Calculated properties

formula  space group  method  estimated Eem (Ce³⁺, 5d→4f) [eV]
Cs4Na2La2H3F9  Pm-3m  an estimate of Ce³⁺'s light (r²SCAN+U ΔSCF and a learned potential's force constants, scaled to measurement)  1.96
Sr₃CaHfO₆  R3̄c  an estimate of Ce³⁺'s light (PBEsol ΔSCF and a learned potential's force constants, scaled to measurement)  1.85